Calculated properties

crystal & space group & case & method & remark & result & experimental value \\
\hline
trigonal KFeGeO4 & P321 & - & r2SCAN+U & - & net spin moment 0.0 μB/atom & - \\
monoclinic Na6Mn5Te8 & C2 & - & r²SCAN & - & atomic volume 31 Å^3/atom & - \\
monoclinic Ca3SbH(BH4)2 & P2_1 & NM calculation & r²SCAN & - & ΔEf -0.6 eV atom⁻¹ & - \\
orthorhombic Zr3NiC4 & Immm & - & r²SCAN & - & atomic volume 12 Å^3/atom & - \\
NbSeOF7 & P1 & - & r2SCAN+D4 & - & net spin moment 0.0 μB/atom & - \\
rhombohedral ordered Rb0.5Li0.5LuO2 & R3m & - & r2SCANh & - & computed direct band gap 4.65 eV; ρ_calc 7.34 g/cm³; E_compound − E_competing phases 43 meV atom⁻¹ & - \\
Rb2Fe3Si2O9 & P-3m1 & - & r²SCAN & the magnetic order is undecided & maximum local magnetic moment 3.63 μB; saturation magnetisation μ_0M_s 0.00 T; spin polarization ratio at the Fermi energy (absolute value) 0.0 %; FM stabilisation energy against the most favourable competing order -55.3 meV per magnetic atom & - \\
cubic AlAs & - & (110) in-plane biaxial strain of -1.6% & PBEsol on HSE06 bands+SOC & - & mean mobility of electrons over crystal directions at 300 K 539.9 cm² V⁻¹ s⁻¹; average electron mobility in the strained plane at 300 K 370.4 cm² V⁻¹ s⁻¹; electron mobility perpendicular to the strained plane at 300 K 878.8 cm² V⁻¹ s⁻¹; hole mobility μh at 300 K (averaged over directions) 335.9 cm² V⁻¹ s⁻¹; in-plane averaged hole mobility μh (strained plane, T = 300 K) 447.9 cm² V⁻¹ s⁻¹; mobility of holes along the normal to the strained plane at T = 300 K 112.0 cm² V⁻¹ s⁻¹ & unstrained AlAs (cubic, F-43m): electron mobility = 180 cm²/(V s) (300 K); unstrained AlAs (zincblende, F-43m): hole mobility = 0.02 m²/(V s) (298 K) \\
Mg2GaTe2I3 & P3m1 & - & DD-r2SCANH with spin-orbit coupling & - & computed bandgap 1.6 eV & - \\
TlRaAlF6 & P4/nmm & - & r²SCAN & - & net spin moment 0.0 μB/atom & - \\
Cs4Sb2O5 & Cm & - & r2SCAN+rVV10 & - & ρ_calc 4.90 g/cm³; E_compound − E_competing phases 3 meV atom⁻¹; E_coh per atom 3.78 eV atom⁻¹ & - \\
tetragonal KPdSn & P4/nmm & - & r²SCAN & - & net spin moment 0.0 μB/atom & - \\
Sr(SCN)2 & C2/m & - & r²SCAN & - & atomic volume 21 Å^3/atom & Sr(SCN)2 (C2/c): volume = 19.12 Å³/atom (diffraction) \\
tetragonal LaNiGeH & I4_1md & - & GGA-PBE & - & ρ_calc 6.97 g/cm³; E_compound − E_competing phases 59 meV atom⁻¹; E_coh per atom 4.36 eV atom⁻¹; DOS at the Fermi level 0.72 per eV per atom & - \\
GaSe & - & neutral Ga monovacancy in a sheet, supercell size: 32 atoms & DFT-LDA & doubtful & net magnetic moment of the simulation cell (spin only) 0.464 μB; maximum local spin moment 0.121 μB & - \\
cubic Na4H3F & Pm-3m & - & GGA-PBEsol & - & ΔEf -0.8 eV atom⁻¹ & - \\
MgMnO3 ilmenite & - & - & r2SCAN+U & - & ρ_calc 4.37 g/cm³; E_compound − E_competing phases -5 meV atom⁻¹ & - \\
rock-salt CaS & Fm-3m & (001) plane strained biaxially by +1.5%, remaining dimensions unchanged & GLLB-SC & doubtful & effective mass of electrons 0.45 m_0 & - \\
orthorhombic Ta4Fe5Si3 & Amm2 & NM calculation & GGA-PBE & - & bulk modulus B 246 GPa & - \\
AlB2-type YB2 & - & - & GGA-PBEsol & - & density of electronic states g(E) within roughly 0.2 eV on either side of the Fermi level 0.331 states/eV per atom; average band velocity magnitude at EF 5.991 10⁵ m/s; arithmetic mean of the Voigt and Reuss shear moduli 161.2 GPa; Young's modulus E in the Hill approximation 368.9 GPa; elastic stiffness c11 382.5 GPa; elastic stiffness c12 47.71 GPa & - \\
rhombohedral SrHfO3 & R3m & at 10 GPa & SevenNet-l3i5 (machine-learned potential) & - & atomic volume 13 Å^3/atom & - \\
rutile SnO2 & P42/mnm & at 6 GPa & vdW-DF-cx & - & harmonic mean of the directional hole effective masses 1.443 m_0 & - \\
trigonal La2O2Se & P-3m1 & - & vdW-DF-cx & - & ΔEf -3.2 eV atom⁻¹ & - \\
orthorhombic CsSrCl3 & Cmcm & - & r2SCAN+rVV10 & - & ρ_calc 3.27 g/cm³; E_compound − E_competing phases 24 meV atom⁻¹; E_coh per atom 4.02 eV atom⁻¹ & - \\